Calculated properties

According to PBEsol, gallium arsenide ([110], [001] shear strain component = +0.75%) (remark: without LO-TO splitting) has a highest phonon wavenumber at q = 0 (without LO–TO splitting) of 265 cm-1. As measured, unstrained GaAs (F-43m) has a highest zone-centre phonon of 268.2 cm⁻¹ (far-infrared ellipsometry). At the r²SCAN+rVV10 level, Cs3La2YTe6 in C2/m shows a V/N of 41.5 A^3/atom.